Simulation summary

| compound | space group | system | method | remark | result | measured |
|---|---|---|---|---|---|---|
| TaNiGa | F4̄3m | biaxially strained by -2% in the (001) plane | DFT (LDA) | doubtful: the gap is so narrow that the bands may be crossed or inverted | calculated smallest direct gap 0.066 eV | - |
| orthorhombic perovskite ScAlO₃ (100) | - | 10.4 Å thin film | DFT (LDA) | - | calculated smallest direct gap 3.222 eV | - |
| B₂NP | R3m | biaxially strained by +3% in the (101̄0) plane | hybrid DFT (HSE06) | - | calculated smallest direct gap 1.783 eV; energy relative to the unstrained cell 27.31 meV/atom; mean in-plane stress, positive in tension 16.12 GPa | - |
| Rb₄Au₄Se₂TeS | Imm2 | under 6 GPa pressure | r2SCAN0 | - | calculated smallest direct gap 3.971 eV | - |
| Sn₂SeTe | - | 2D sheet | hybrid DFT (HSE06) | - | calculated smallest direct gap 0.738 eV | - |
| wurtzite CdTe | - | biaxially strained by -0.75% in the (112̄0) plane | PBEsol0 | - | calculated smallest direct gap 1.909 eV | CdTe (P63mc): band gap 1.47 eV (film, UV-Vis absorption) |
| Na₂TaBiO₆ | R3 | - | GLLB-SC | - | calculated smallest direct gap 3.308 eV | - |
| TiPtS₃Se | P3m1 | biaxially strained by +1.6% in the (0001) plane | HISS+SOC | - | calculated smallest direct gap 0.836 eV | - |
| Pt4Ag2Se3S3 | P3m1 | - | HSE03 | - | calculated smallest direct gap 0.924 eV | - |
| CsIrTe2 | R-3m | +0.75% uniaxial strain along [0001] | DD-r2SCANH | - | calculated smallest direct gap 1.665 eV | - |
| KCuF2 | R-3m | - | mBEEF | - | calculated smallest direct gap 3.188 eV | - |
| Rb₂Cu₂TeSe | Amm2 | - | HISS | - | calculated smallest direct gap 2.844 eV | - |
| Sr4AlGa3O10 | Fmm2 | - | hybrid DFT (HSE06) | - | calculated smallest direct gap 3.684 eV | - |
| InAl₃P₃As | Pm | lattice parameters set to GaAl₃P₃As values | DD-RSH-CAM | - | calculated smallest direct gap 2.418 eV | - |
| Al₂S₂IBr | Cm | shear strain of +2.4% between the [010] and [100] directions | DFT (PBEsol) | - | calculated smallest direct gap 1.761 eV | - |
| InGa₃P₄ | Pm | - | r2SCAN+SOC | - | calculated smallest direct gap 1.385 eV | - |